[rigid-ion Morse (force field)] B1 magnesium oxide, -1.2% biaxial strain in the (001) plane: cell volume per atom = 9.4 Å³ per atom; vs measured: unstrained MgO (Fm-3m): volume = 9.34 Å³/atom (diffraction)
[r²SCAN+D4] Ge5Te4S (space group R3m): cell volume per atom = 26.4 Å³ per atom
[Tersoff (force field)] diamond-cubic germanium: cell volume per atom = 22.6 Å³ per atom; vs measured: volume = 22.64 Å³/atom (298 K, diffraction)
[DFT (LDA)] Ga4As3P (space group P-43m): cell volume per atom = 21.7 Å³ per atom
[DFT-PBEsol] CsRbK2Se6 (space group Cm): cell volume per atom = 31.6 Å³ per atom
[MACE-MPA-0 (machine-learned potential)] shandite Rh3Sn2S2: cell volume per atom = 17.8 Å³ per atom
[DFT-r2SCAN] MnHg7O2 (space group C2/m): cell volume per atom = 20.5 Å³ per atom
[DFT-PBE] KBrF2 (space group R-3m): cell volume per atom = 25.5 Å³ per atom
[PBEsol+U] delafossite YCuO2 (space group R-3m): cell volume per atom = 15.1 Å³ per atom
[PBE+D3(BJ)] ZnCdC2O6 (space group R-3): cell volume per atom = 10.6 Å³ per atom
[PET-OMAD-S (machine-learned potential)] HfTiN2 (space group P-6m2): cell volume per atom = 10.3 Å³ per atom
[r²SCAN+SOC] lead sulfide (space group P63/mmc): cell volume per atom = 26.7 Å³ per atom; vs measured: PbS (Fm-3m): volume = 25.91 Å³/atom (150 K, diffraction)
[PET-OMat-S (machine-learned potential)] TaRhAl2 (space group P4/mmm): cell volume per atom = 15.4 Å³ per atom
[DFT-PBE] Nb6Rh (space group Cmmm): cell volume per atom = 18.1 Å³ per atom
[DFT-r2SCAN] Zr3Ru3As2Te (space group P-62m): cell volume per atom = 17.2 Å³ per atom
[DFT-PBE] ScFeCo2B2 (space group Cmmm): cell volume per atom = 10.4 Å³ per atom
[DFT-r2SCAN] GdCu2I5 (space group C2): cell volume per atom = 35.6 Å³ per atom
[DFT-PBEsol] HInO2 (space group Pmn21): cell volume per atom = 9.9 Å³ per atom; vs measured: volume = 9.80 Å³/atom (diffraction)
[PBE+U] ferric oxide (space group Cm): cell volume per atom = 11.5 Å³ per atom; vs measured: Fe2O3 (R-3c): volume = 10.06 Å³/atom (diffraction)
[DFT-PBEsol] TiGeSi (space group C2/c): cell volume per atom = 14.7 Å³ per atom
[r²SCAN+U] KAg2MoF6 (space group R-3): cell volume per atom = 16.4 Å³ per atom
[DFT-r2SCAN] YTi6Rh3 (space group Cmcm): cell volume per atom = 17.1 Å³ per atom
[DFT-PBE] B1 zirconium carbide: cell volume per atom = 13.0 Å³ per atom; vs measured: volume = 12.98 Å³/atom (298 K, diffraction)
[r²SCAN+rVV10] RbOH·3H2O (space group Pc), no spin: cell volume per atom = 9.2 Å³ per atom